Calculated properties

| Compound | Space group | Method | Result | measured |
|---|---|---|---|---|
| KP$_{2}$Po | P2$_{1}$/m | r2SCAN+rVV10 | energy above hull 2 meV/atom; cohesive energy 3.08 eV/atom; density 4.40 g/cm³; formation energy with spin-orbit coupling -0.442 eV/atom | - |
| monoclinic Cu2SiS3 | Cc | HSE06 | calculated band gap 2.51 eV | band gap = 2.56 eV (powder) |